FeV$_2$(PO$_4$)$_3$ in P-1, triclinic | r2SCAN+U | calculated dE_g^dir/d ln V 2.61 eV | logarithmic derivative of the magnetic moment with respect to volume 0.08 | bulk modulus 144 GPa
RbCO$_2$N$_4$ in C2/c, monoclinic | r²SCAN | calculated dE_g^dir/d ln V 0.41 eV | bulk modulus 18.4 GPa
CaBi4O9 in P2/c | r²SCAN | calculated dE_g^dir/d ln V -0.52 eV | bulk modulus 77.9 GPa
calcium metavanadate in C2/c, monoclinic | r²SCAN | calculated dE_g^dir/d ln V -0.08 eV | bulk modulus 37.1 GPa [lab value: CaV2O6 (C2/m): bulk modulus 49.1 GPa (powder, high-pressure synchrotron X-ray diffraction)]